DFT results

Calculations on RbTlAl<sub>2</sub>Br<sub>8</sub> in R-3, no. 148 with r2SCAN+rVV10 yield an electron mass m* in the basal (ab) plane of 0.45 mₑ and a m<sub>e</sub>*[001] of 0.72 mₑ.

Calculations on cubic perovskite KCdF<sub>3</sub> (keeping the RbCdF<sub>3</sub> lattice) with r2SCAN+rVV10 (remark: doubtful) yield an orientationally averaged effective hole mass (harmonic average) of 1.023 mₑ.

With DFT (r2SCAN), we obtain for ordered Zr<sub>0.5</sub>Ti<sub>1.5</sub>N in Imma, no. 74 (pressurized to 2 GPa) a V/N of 13.1 A^3/atom.

With DFT (r2SCAN), we obtain for amorphous SiO<sub>2</sub> with a Pt<sub>3</sub>Au overlayer (remark: a learned potential made the glass) an effective work function of the metal on the dielectric of 5.114 eV, a Φ<sub>m</sub>,vac (separated metal slab) of 5.410 eV and a work of adhesion W<sub>ad</sub> for rigid separation of 0.333 J m-2.

With DFT (r2SCAN), we obtain for the 121Sb Mössbauer spectrum of CrSb(SeO<sub>3</sub>)<sub>4</sub> in P2<sub>1</sub>/c, no. 14 a Sb isomer shift relative to InSb of 8.13 mm/s, an e²qQ for Sb of 2.40 mm/s, a V<sub>zz</sub> at the Sb nucleus of -5.47 ×10²¹ V/m² and a η of the EFG at Sb of 0.37.

Experiment gives Rh2MnSn (Fm-3m) a volume of 15.20 Å³/atom (diffraction). With LAK, we obtain for L21 Rh<sub>2</sub>MnSn a V/N of 16.1 A^3/atom.

With DFT (r2SCAN), we obtain for Ti<sub>3</sub>W(0 1 2) surface in P2<sub>1</sub>/m, no. 11 (Ti<sub>3</sub>W termination above Ti<sub>3</sub>W) a surface energy of 2.16 J m-2.

With DFT (r2SCAN), we obtain for PdPtIn<sub>2</sub> in P4/mmm, no. 123 a ΔH<sub>f</sub> of -0.52 eV atom⁻¹.